Calculated properties

DFT (r2SCAN) run on Y₂CuZn₇ in #115 finished: cell volume per atom = 17 Å3/atom
DFT-LDA run on La₄BiAsSb₂ in #10 finished: cell volume per atom = 32 Å3/atom
DFT (r2SCAN) run on ScPdCu₄ in #216 finished: cell volume per atom = 13 Å3/atom
hybrid DFT (HSE06) run on Lu₃HfV₃OsB₁₆ in #6 finished: cell volume per atom = 10 Å3/atom
SevenNet-0 (machine-learned potential) run on BaHfAs₂O₈ in #12 finished: cell volume per atom = 17 Å3/atom
PET-OMAD-S (machine-learned potential) run on Ir₂AuSi₂ in #139 finished: cell volume per atom = 15 Å3/atom
DFT (r2SCAN) run on MgCu₅In₂ in #123 finished: cell volume per atom = 15 Å3/atom
AM05 run on HgIn₂TeSe₃ in #8 finished: cell volume per atom = 31 Å3/atom
r²SCAN+D3(BJ) run on Zr₄S₂Se₅Te in #156, -1% biaxial strain in the (0001) plane finished: cell volume per atom = 25 Å3/atom
DFT (r2SCAN) run on SnGeSeTe in #47, at 2 GPa finished: cell volume per atom = 26 Å3/atom
r²SCANh run on AlV₂O₄ in #109 finished: cell volume per atom = 10 Å3/atom; vs experiment: AlV2O4 (Fd-3m): volume = 9.82 Å³/atom (diffraction)
vdW-DF3-opt2 run on AlAs finished: cell volume per atom = 23 Å3/atom; vs experiment: volume = 22.67 Å³/atom (diffraction)
DFT-LDA run on W finished: cell volume per atom = 15 Å3/atom; vs experiment: volume = 15.85 Å³/atom (diffraction)
r²SCANh run on Zn₁₂W₁₁O₄₄(SO₄) in #5 finished: cell volume per atom = 11 Å3/atom
PET-MAD-S 1.6 (machine-learned potential) run on ScZrSi₂P₂ in #99 finished: cell volume per atom = 17 Å3/atom
r²SCAN+rVV10 run on K₄Na₃AgCl₈ in #166 finished: cell volume per atom = 25 Å3/atom
r²SCAN+rVV10 run on C₁₁H₁₆Cl₂CuN₄ in #2 finished: cell volume per atom = 9 Å3/atom
DFT (PBEsol) run on Mg₃ZnSn₂Si₂O₁₂ in #1 finished: cell volume per atom = 11 Å3/atom
DFT (r2SCAN) run on Al₁₇Ge₆O₃₆(AsO₄) in #6, no spin finished: cell volume per atom = 11 Å3/atom
DFT (r2SCAN) run on GeN in P21/m finished: cell volume per atom = 14 Å3/atom
HISS run on ScPt₅Sb in #123 finished: cell volume per atom = 17 Å3/atom
DFT (r2SCAN) run on Pd₃Cu₅ in #65, +2.4% uniaxial strain along [001] finished: cell volume per atom = 13 Å3/atom
DFT (r2SCAN) run on SmZnAsO in #129 finished: cell volume per atom = 18 Å3/atom
DFT-LDA run on LiAg₂VS₃Se in #8 finished: cell volume per atom = 24 Å3/atom